- ScAlCO (R-3m, hexagonal axes, 24 atoms per cell, 293 K, diffraction): volume of the unit cell (lab-measured) 277 Å³
- WC (hexagonal WC, P-6m2, Z = 1, ceramic, X-ray diffraction): volume of the unit cell (lab-measured) 21 Å³
- Co (α, hcp, P63/mmc, 2 atoms per cell): volume of the unit cell (lab-measured) 22 Å³
- HgSO4 (Pmn21, Z = 2, diffraction): volume of the unit cell (lab-measured) 151 Å³
- LaFeGe3 (I4mm, Z = 2, 295 K, diffraction): volume of the unit cell (lab-measured) 190 Å³
- Au (Fm-3m, 4 atoms per cell, diffraction): volume of the unit cell (lab-measured) 68 Å³
- ScAl2 (MgCu2 type, Fd-3m, Z = 8): volume of the unit cell (lab-measured) 435 Å³
- Er2Zn17 (R-3m, hexagonal axes, 57 atoms per cell, diffraction): volume of the unit cell (lab-measured) 909 Å³